Compound; Symmetry; Method; Result; experimental value
Pnma ZrGe(010) on P63/mmc Ru(0001), fit 2; -; r2SCAN+rVV10; "separation work 3.86 J/m²; d_min (film–substrate) 2.41 Å; ΔΦ (film relative to the substrate) -1.56 eV"; -
SrPd2Ge2; I4/mmm, #139; DFT (r2SCAN); "pressure shift rate of the highest-frequency vibrational mode 3.3 cm-1/GPa; mode Grüneisen parameter of the highest-frequency phonon 1.42; γ_min for phonon modes with ω ≥ 50 cm-1 1.39; B 84 GPa"; -
Ba3SrIn2; Pmc2_1, #26; DFT (r2SCAN); "avg. Bader vol. (Ba) 35.6 Å³; avg. Bader vol. (Sr) 27.5 Å³; avg. Bader vol. (In) 62.7 Å³"; -
cubic SrFeO3; -; DFT (r2SCAN); "maximum local magnetic moment 3.21 μB; volume magnetization μ0M 0.82 T; absolute value of the spin polarization at EF 13 %; magnetic energy difference ΔE = E_other − EFM (lowest-energy other order) 7 meV per magnetic atom"; ordered moment = 2.7 μB (perovskite, for Fe, 77 K, helical spin structure), saturation moment per atom = 0.7 μB (in a saturating field, 4 K, pulsed-field magnetization along [111])
guanajuatite (Bi2Se3); -; M06-HF; computed band gap 5.97 eV; Bi2Se3 (tetradymite, R-3m): band gap = 0.27 eV (298 K)
AgCu2MnS4; I-42m, #121; DFT (r2SCAN); "avg. Bader vol. (Ag) 20.2 Å³; avg. Bader vol. (Cu) 13.0 Å³; avg. Bader vol. (Mn) 11.7 Å³; avg. Bader vol. (S) 23.4 Å³"; -
Sc3RuIn; Fmmm; DFT (r2SCAN); "plasma frequency 2.52 eV; RMS Fermi velocity 3.06 ×10⁵ m/s; ρλ 25.0 ×10⁻¹⁶ Ω m²; ωp,min 2.34 eV; largest intraband plasma frequency 2.68 eV; product of bulk resistivity and mean free path (ρ0λ) along the optimal axis 23.5 ×10⁻¹⁶ Ω m²"; -
Cs3Fe2Cl9; P-3m1; hybrid DFT (HSE06); computed band gap 3.07 eV; -